[lab-measured] SmBi (NaCl type, Fm-3m, Z = 4): cell volume = 257 Å³
[lab-measured] LiF (NaCl type, Fm-3m, 8 atoms per cell): cell volume = 64.84 Å³
[lab-measured] CaZn2Ge2 (ThCr2Si2 type, I4/mmm, 10 atoms per cell): cell volume = 192.3 Å³
[lab-measured] C9H8O2S (P21, Z = 2, 293 K, diffraction): cell volume = 437.9 Å³
[lab-measured] AgAlSe2 (chalcopyrite, I-42d, Z = 4): cell volume = 381.3 Å³
[lab-measured] C2H2N3SF5 (P21/c, Z = 4, 90 K, diffraction): cell volume = 593.6 Å³
[lab-measured] Co2CuS4 (Fd-3m, 56 atoms per cell, diffraction): cell volume = 847.7 Å³